Calculations on rutile VO2 (uniaxial [001] strain of -0.5%) with PBEsol yield a density of states within about 0.2 eV of the Fermi level of 0.507 states/eV per atom, a spin polarisation near the Fermi level of 79.06 %, a largest spin moment on one atom of 1.004 μB, an energy relative to the unstrained cell of 0.296 meV/atom and a uniaxial stress, positive in tension of -1.729 GPa.
With r²SCAN+U+rVV10, we obtain for Cl6 Re1 V1 in No. 157 a density of 3.90 g/cm³ and an energy above competing phases of 24 meV/atom.
Calculations on HfMoCP in P3m1 with PBEsol yield a formation energy of -0.54 eV/atom.
With LDA, we obtain for zinc-blende SiGe in F-43m (-1.6% biaxial strain in the (001) plane) (remark: without LO-TO splitting) a highest zone-center phonon of 427 cm-1. When Si0.5Ge0.5 (diamond-type random alloy, Fd-3m) is measured, the highest zone-centre phonon is 490 cm⁻¹ (film, 300 K, Raman scattering).